Computed values

r2SCAN run on Ba4CuN3 (P-6m2) finished: ρ = 5.05 g/cc, formation energy with respect to competing phases = 291 meV per atom, cohesive energy = 3.59 eV per atom, total DOS at the Fermi energy = 0.44 per eV per atom
HSE06 run on monoclinic KEuGeS4 (P2_1) finished: theoretical E_gap = 0.78 eV [experimental value: band gap = 1.71 eV]
PET-OMat-S (machine-learned potential) run on orthorhombic Mg2LaScMn4Al2 (C222) finished: transverse elastic wave velocity in the polycrystal = 2.311 km/s, elastic-constant Debye temperature T_D = 293.3 K
r²SCAN+rVV10 run on rhombohedral FrPaAs2 (R-3m) finished: Bader volume averaged over Fr sites = 41.7 Å³, Bader volume averaged over Pa sites = 22.1 Å³, Bader volume averaged over As sites = 35.1 Å³
r2SCAN run on Ba2Zn4SnSi3 (P-4m2) finished: worst-axis resistivity scaling figure of merit ρ_0 × λ = 230 ×10⁻¹⁶ Ω m²
HSE06 run on CaTh(PO4)2 (P-1) finished: theoretical E_gap = 6.97 eV
r2SCAN run on tetragonal Ti2TaRh (P4/mmm) finished: density of states at the Fermi level = 0.85 per eV per atom
r2SCAN run on hexagonal Zr3V2Ga3 (P6_3/mcm) finished: distance between nearest vanadium atoms = 2.66 angstrom, V–Ga nearest-neighbor distance = 2.75 angstrom, Zr–Ga nearest-neighbor distance = 2.76 angstrom
r²SCAN+rVV10 run on Ag2ZnSiS4(010) [Pc] with a Sn(110) [I4_1/amd] overlayer finished: minimum distance across the interface d_min = 2.71 angstrom, interface dipole barrier = -0.61 eV
r²SCAN+rVV10 run on rhombohedral indium monotelluride (R-3m) finished: V/N = 36.1 A^3/atom [experimental value: InTe (Fm-3m): volume = 29.22 Å³/atom (diffraction)]
r2SCAN run on cubic yttrium sesquicarbide (I-43d) finished: Bader volume averaged over Y sites = 14.5 Å³, Bader volume averaged over C sites = 13.7 Å³
r²SCAN with HSE06 band edges run on tetragonal BaSr2GaO4F (I4/mcm), missing fluorine atom (VF), at the defect's most favorable μ limit finished: defect formation energy at the valence band maximum (q = +1) = -2.61 eV, defect formation energy at the valence band maximum (q = 0) = 1.03 eV, defect formation energy at the valence band maximum (q = -1) = 6.09 eV
r²SCAN+U run on triclinic V6O11F (P1) finished: V/N = 10.1 A^3/atom
r2SCAN run on tetragonal ordered SrNi2Sn0.5Ge1.5 (P-4m2) finished: interband ε_2 at 0.5 eV = 59, interband ε_2 at 0.75 eV = 57, interband ε_2 at 1 eV = 34, interband ε_2 at 1.25 eV = 24, interband ε_2 at 1.5 eV = 17, interband ε_2 at 2 eV = 10
r2SCAN run on tetragonal ordered CaIn4.5Ga0.5(001) surface (P4/mmm), a half layer of InGa termination above 2 In finished: WF = 4.22 eV
rev-vdW-DF2 run on trigonal Pt7Te2Se6 (P-3m1) finished: formation energy per atom = -0.29 eV per atom
r²SCAN+rVV10 run on cubic Ag3NbSe4 (P-43m) finished: magnetic moment = 0.00 μB per atom
r2SCAN run on rhombohedral BaSr2Pt7B2 (R-3m) finished: perceptual lightness L* = 78, color coordinate a* = 2, color parameter b* = 4, C* (CIELAB color) = 5
N12 run on IrPtCuAl (F-43m) finished: DOS near E_F (about ±0.2 eV) = 0.342 states/eV per atom, mean magnitude of the group velocity on the Fermi surface = 6.434 10⁵ m/s, polycrystalline shear modulus in the Voigt-Reuss-Hill approximation = 76.64 GPa, isotropic Young's modulus in the Voigt–Reuss–Hill (VRH) scheme = 206.2 GPa, C11 = 278.7 GPa, C12 = 194.6 GPa
r2SCAN run on monoclinic Y2B5 (P2_1/c) finished: mean linear thermal expansion coefficient at room temperature within the full quasi-harmonic approximation (r2SCAN) = 5.9 ppm/°C, degree of cancellation of the positive thermal expansivity contribution by negative-γ phonon modes at room temperature (r2SCAN meta-GGA) = 0.00 %, r2SCAN thermal pressure coefficient between 300 and 1000 K = 2.85 MPa/K
r2SCAN run on D019 Co3Pt (P6_3/mmc) finished: V/N = 12.0 A^3/atom
Boltzmann equation in PET-OMat, on a structure that the potential relaxed and DFT didn't run on monoclinic MgNiSi2O6 (C2/c), temperature: 300 finished: mean frequency-normalised phonon linewidth at room temperature from MLIP-based Boltzmann transport = 1.30 %, coherence (tunnelling) conductivity normalised to total κ_L at room temperature (BTE, MLIP force constants) = 5.00 %, MLIP-BTE ratio of four-phonon to total scattering for heat-conducting modes at room temperature = 5.0 %, Λ at κ_cum/κ_L = 0.5 (MLP-based phonon BTE, 300 K) = 38.6 nm
HSE06+D3(BJ) run on trigonal HfPt3S8 (P-3m1), -1.5% isotropic strain within the (0001) plane finished: lowest q = 0 optical phonon frequency ν_opt (minus sign if imaginary) = 28.37 cm^-1
r²SCAN+U run on orthorhombic ZnAlCrO4 (Imma) finished: b-axis hole effective mass = 1.9 mₑ, m_h* along a = 2.4 mₑ, hole effective mass along the c axis = 45 mₑ